DFT results

When NaI (Fm-3m) is measured, the linear thermal expansion coefficient is 45 10⁻⁶/K (295 K, compiled room-temperature measurements), the Grüneisen parameter is 1.71 (283 K), the heat capacity is 52.1 J/(mol K) (298 K) and the standard entropy is 98.53 J/(mol K) (298 K). Within GGA-PBE, B1 NaI is found to have a coefficient of linear expansion at 300 K averaged over the three principal axes of 48.01 ×10⁻⁶ K⁻¹, a Grüneisen coefficient at a temperature of 300 K of 1.870, a C_p(300 K) of 53.08 J/(mol K) and an entropy (298.15 K) of 101.10 J/(mol K).
In the lab, GaP (F-43m) shows a linear thermal expansion coefficient of 5.3 10⁻⁶/K (zincblende, 300 K), a Grüneisen parameter of 0.76 (high-temperature value, thermal expansion), a heat capacity of 44.2 J/(mol K) (300 K) and a standard entropy of 52.33 J/(mol K) (298 K). GaP (gallium phosphide) was studied in GGA-PBEsol, where its coefficient of linear expansion at 300 K averaged over the three principal axes equals 4.932 ×10⁻⁶ K⁻¹, its Grüneisen coefficient at a temperature of 300 K equals 0.694, its C_p(300 K) equals 43.76 J/(mol K) and its entropy (298.15 K) equals 52.42 J/(mol K).
B2 RhAl [No. 221] was studied in PET-OMAD-S (machine-learned potential), where its coefficient of linear expansion at 300 K averaged over the three principal axes equals 9.515 ×10⁻⁶ K⁻¹, its Grüneisen coefficient at a temperature of 300 K equals 1.919, its C_p(300 K) equals 45.40 J/(mol K) and its entropy (298.15 K) equals 50.68 J/(mol K).
LiYS2 [R-3m] was studied in PET-OMAD-S (machine-learned potential), where its coefficient of linear expansion at 300 K averaged over the three principal axes equals 22.45 ×10⁻⁶ K⁻¹, its Grüneisen coefficient at a temperature of 300 K equals 1.731, its C_p(300 K) equals 95.08 J/(mol K) and its entropy (298.15 K) equals 114.88 J/(mol K).
Within PET-OMAD-S (machine-learned potential), CuAu-ordered AlGaAs2 [P-4m2] is found to have a coefficient of linear expansion at 300 K averaged over the three principal axes of 4.959 ×10⁻⁶ K⁻¹, a Grüneisen coefficient at a temperature of 300 K of 0.586, a C_p(300 K) of 91.24 J/(mol K) and an entropy (298.15 K) of 123.92 J/(mol K).
Within GGA-PBEsol, delafossite CuInO2 is found to have a coefficient of linear expansion at 300 K averaged over the three principal axes of 3.369 ×10⁻⁶ K⁻¹, a Grüneisen coefficient at a temperature of 300 K of 0.521, a C_p(300 K) of 80.84 J/(mol K) and an entropy (298.15 K) of 97.76 J/(mol K).
Experiment gives HfSiO4 (I41/amd) a linear thermal expansion coefficient of 2.77 10⁻⁶/K (polycrystal, 298 K, high-temperature XRD). Within PET-OMAD-S (machine-learned potential), zircon-type HfSiO4 is found to have a coefficient of linear expansion at 300 K averaged over the three principal axes of 2.658 ×10⁻⁶ K⁻¹, a Grüneisen coefficient at a temperature of 300 K of 0.671, a C_p(300 K) of 101.64 J/(mol K) and an entropy (298.15 K) of 92.22 J/(mol K).
In experiments on BAs (F-43m) at ambient pressure, the linear thermal expansion coefficient is 4.2 10⁻⁶/K (298 K, X-ray diffraction), the heat capacity is 32.382 J/(mol K) (298.15 K) and the standard entropy is 31.5 J/(mol K) (298 K). In experiments on BAs (cubic, F-43m) at ambient pressure, the Grüneisen parameter is 0.82. cubic BAs [No. 216] (at 3 GPa) was studied in GGA-PBEsol, where its coefficient of linear expansion at 300 K averaged over the three principal axes equals 3.502 ×10⁻⁶ K⁻¹, its Grüneisen coefficient at a temperature of 300 K equals 0.768, its C_p(300 K) equals 33.86 J/(mol K) and its entropy (298.15 K) equals 31.12 J/(mol K).
Y3ScB8 (yttrium scandium boride) [No. 191] was studied in GGA-PBEsol, where its coefficient of linear expansion at 300 K averaged over the three principal axes equals 5.972 ×10⁻⁶ K⁻¹, its Grüneisen coefficient at a temperature of 300 K equals 1.228, its C_p(300 K) equals 214.1 J/(mol K) and its entropy (298.15 K) equals 172.6 J/(mol K).
As measured, HfB2 (P6/mmm) has a linear thermal expansion coefficient of 5.5 10⁻⁶/K (ceramic, mean up to the stated temperature), a heat capacity of 49.44 J/(mol K) (295.76 K, zone-refined sample) and a standard entropy of 10.2 cal/(mol K) (298 K). Within PET-OMAD-S (machine-learned potential), hexagonal HfB2 is found to have a coefficient of linear expansion at 300 K averaged over the three principal axes of 4.864 ×10⁻⁶ K⁻¹, a Grüneisen coefficient at a temperature of 300 K of 1.148, a C_p(300 K) of 50.58 J/(mol K) and an entropy (298.15 K) of 45.66 J/(mol K).
Experimentally, ZnO (P63mc) at ambient pressure has a linear thermal expansion coefficient of 4 10⁻⁶/K (average coefficient) and a standard entropy of 43.64 J/(mol K) (single crystal, 298.15 K, calorimetry). Experimentally, ZnO (wurtzite, P63mc) at ambient pressure has a Grüneisen parameter of 0.801 (298 K, thermodynamic, from expansion, bulk modulus and heat capacity) and a heat capacity of 40.2 J/(mol K) (298 K). Within PET-OMAD-S (machine-learned potential), zinc-blende ZnO (at 6 GPa) is found to have a coefficient of linear expansion at 300 K averaged over the three principal axes of 1.108 ×10⁻⁶ K⁻¹, a Grüneisen coefficient at a temperature of 300 K of 0.195, a C_p(300 K) of 39.50 J/(mol K) and an entropy (298.15 K) of 45.22 J/(mol K).
In experiments on ZnTe (F-43m), the linear thermal expansion coefficient is 8.2 10⁻⁶/K (300 K), the Grüneisen parameter is 0.07 (zincblende, low-temperature limit, from thermal expansion), the heat capacity is 49.52 J/(mol K) (298.15 K, adiabatic calorimetry) and the standard entropy is 18.68 cal/(mol K) (zincblende, 298 K). ZnTe [F-43m] was studied in PET-OMAD-S (machine-learned potential), where its coefficient of linear expansion at 300 K averaged over the three principal axes equals 8.286 ×10⁻⁶ K⁻¹, its Grüneisen coefficient at a temperature of 300 K equals 0.857, its C_p(300 K) equals 48.36 J/(mol K) and its entropy (298.15 K) equals 81.64 J/(mol K).
Experimentally, MgAg (Pm-3m) has a linear thermal expansion coefficient of 21 10⁻⁶/K (293 K) and a heat capacity of 48.8 J/(mol K) (290 to 373 K). B2 MgAg [No. 221] was studied in PET-OMAD-S (machine-learned potential), where its coefficient of linear expansion at 300 K averaged over the three principal axes equals 23.11 ×10⁻⁶ K⁻¹, its Grüneisen coefficient at a temperature of 300 K equals 2.091, its C_p(300 K) equals 49.32 J/(mol K) and its entropy (298.15 K) equals 75.38 J/(mol K).
Experimentally, CsCl (Pm-3m) has a linear thermal expansion coefficient of 46 10⁻⁶/K, a Grüneisen parameter of 1.97 (at normal volume (V/V0 = 1)) and a heat capacity of 52.5 J/(mol K) (298.15 K). Experimentally, CsCl (cubic, Pm-3m) has a standard entropy of 101.2 J/(mol K) (298 K). Within PET-OMAD-S (machine-learned potential), beta-CsCl is found to have a coefficient of linear expansion at 300 K averaged over the three principal axes of 43.49 ×10⁻⁶ K⁻¹, a Grüneisen coefficient at a temperature of 300 K of 1.862, a C_p(300 K) of 52.82 J/(mol K) and an entropy (298.15 K) of 105.54 J/(mol K).
Within PET-OMAD-S (machine-learned potential), TlBiTe2 (thallium bismuth telluride) [No. 12] is found to have a coefficient of linear expansion at 300 K averaged over the three principal axes of 21.87 ×10⁻⁶ K⁻¹, a Grüneisen coefficient at a temperature of 300 K of 1.684, a C_p(300 K) of 102.00 J/(mol K) and an entropy (298.15 K) of 220.44 J/(mol K).
B2 ScAg [Pm-3m] was studied in GGA-PBEsol, where its coefficient of linear expansion at 300 K averaged over the three principal axes equals 13.28 ×10⁻⁶ K⁻¹, its Grüneisen coefficient at a temperature of 300 K equals 1.746, its C_p(300 K) equals 50.36 J/(mol K) and its entropy (298.15 K) equals 83.94 J/(mol K).
Within PET-OMAD-S (machine-learned potential), rock-salt ScS [No. 225] is found to have a coefficient of linear expansion at 300 K averaged over the three principal axes of 10.53 ×10⁻⁶ K⁻¹, a Grüneisen coefficient at a temperature of 300 K of 1.533, a C_p(300 K) of 45.00 J/(mol K) and an entropy (298.15 K) of 49.50 J/(mol K).
When CdF2 (Fm-3m) is measured, the linear thermal expansion coefficient is 22 10⁻⁶/K (fluorite, single crystal, 295 K), the Grüneisen parameter is 2.45, the heat capacity is 66.9 J/(mol K) (298.15 K) and the standard entropy is 77.4 J/(mol K) (single crystal, 298 K). cubic CdF2 was studied in GGA-PBEsol, where its coefficient of linear expansion at 300 K averaged over the three principal axes equals 17.45 ×10⁻⁶ K⁻¹, its Grüneisen coefficient at a temperature of 300 K equals 2.025, its C_p(300 K) equals 69.36 J/(mol K) and its entropy (298.15 K) equals 82.74 J/(mol K).
Within GGA-PBEsol, SrCa3S4 [Pm-3m] is found to have a coefficient of linear expansion at 300 K averaged over the three principal axes of 13.74 ×10⁻⁶ K⁻¹, a Grüneisen coefficient at a temperature of 300 K of 1.492, a C_p(300 K) of 189.20 J/(mol K) and an entropy (298.15 K) of 238.32 J/(mol K).
Measurements on TaC (Fm-3m) find a linear thermal expansion coefficient of 6.3 10⁻⁶/K (B1 (NaCl), MC_x), a heat capacity of 8.76 cal/(mol K) (298.15 K, low-temperature calorimetry) and a standard entropy of 42.37 J/(mol K) (298 K). Within GGA-PBEsol, rock-salt TaC is found to have a coefficient of linear expansion at 300 K averaged over the three principal axes of 5.333 ×10⁻⁶ K⁻¹, a Grüneisen coefficient at a temperature of 300 K of 1.978, a C_p(300 K) of 37.30 J/(mol K) and an entropy (298.15 K) of 41.46 J/(mol K).
Within PET-OMAD-S (machine-learned potential), Si4Ge3C [P-43m] is found to have a coefficient of linear expansion at 300 K averaged over the three principal axes of 4.513 ×10⁻⁶ K⁻¹, a Grüneisen coefficient at a temperature of 300 K of 0.701, a C_p(300 K) of 164.72 J/(mol K) and an entropy (298.15 K) of 185.44 J/(mol K).
In the lab, Cr (Im-3m) at ambient pressure shows a heat capacity of 23.3 J/(mol K) (300 K, bulk) and a standard entropy of 23.77 J/(mol K). In the lab, Cr (bcc, Im-3m) at ambient pressure shows a linear thermal expansion coefficient of 6.2 10⁻⁶/K (293 K) and a Grüneisen parameter of 1.5. bcc Cr (at 8 GPa) was studied in PET-OMAD-S (machine-learned potential), where its coefficient of linear expansion at 300 K averaged over the three principal axes equals 8.068 ×10⁻⁶ K⁻¹, its Grüneisen coefficient at a temperature of 300 K equals 2.041, its C_p(300 K) equals 22.14 J/(mol K) and its entropy (298.15 K) equals 21.65 J/(mol K).
In the lab, YB2 (P6/mmm) shows a linear thermal expansion coefficient of 8.5 10⁻⁶/K (along c, 300 to 900 K). Within PET-OMAD-S (machine-learned potential), AlB2-type YB2 [P6/mmm] is found to have a coefficient of linear expansion at 300 K averaged over the three principal axes of 7.351 ×10⁻⁶ K⁻¹, a Grüneisen coefficient at a temperature of 300 K of 1.341, a C_p(300 K) of 54.54 J/(mol K) and an entropy (298.15 K) of 45.69 J/(mol K).
In the lab, Li (Im-3m) shows a linear thermal expansion coefficient of 46 10⁻⁶/K (298 K), a heat capacity of 25 J/(mol K) (273 to 373 K, mean over 0-100 C) and a standard entropy of 28 J/(mol K) (298.2 K, heat capacity integration). fcc Li was studied in GGA-PBEsol, where its coefficient of linear expansion at 300 K averaged over the three principal axes equals 36.59 ×10⁻⁶ K⁻¹, its C_p(300 K) equals 23.44 J/(mol K) and its entropy (298.15 K) equals 26.26 J/(mol K).